compound, space group, system, method, result, experimental value
ordered Hf0.5Zr0.5Se1.5S1.5, Pm, "As incorporated on the S sublattice (site 3 of 3), 1 in 12", PBE+D3(BJ), theoretical energy gap between occupied and unoccupied states 0.000 eV, -
Pt2SeTe, -, "sheet, two layers, turned 180°, Se over Te", PBE+D3(BJ), DOS near EF (about ±0.2 eV) 0.452 states/eV per atom; adhesion energy between the two layers 0.686 J m⁻², -
zinc telluride, F-43m, -, SevenNet-l3i5+D3(BJ) (machine-learned potential), cell volume per atom 28.3 Å³/atom, volume = 28.08 Å³/atom (diffraction)
Zr5Al3, I4/mcm, -, GGA-PBE, mass density 5.39 g/cm³; ΔE vs. competing phases 39 meV atom⁻¹; atomization energy per atom 5.54 eV atom⁻¹; density of states at the Fermi level 1.06 per eV per atom, Zr5Al3 (phase not stated): density = 5.392 g/cm³ (X-ray density)
K4Mg4Sb3P, I4mm, -, GGA-PBEsol, B0 24 GPa, -
Tl2PdTe3, P-3m1, -, GGA-PBEsol, magnetic moment per atom 0.00 μB/atom, -
antimony selenoiodide, Pnma, -, "r2SCAN+rVV10, averaged at 300 K", average hole effective mass 1.214 m₀, -
LiSrBi, F-43m, -, r2SCAN+rVV10, shear modulus of elasticity 8.3 GPa; modulus of elasticity in tension 22.6 GPa, -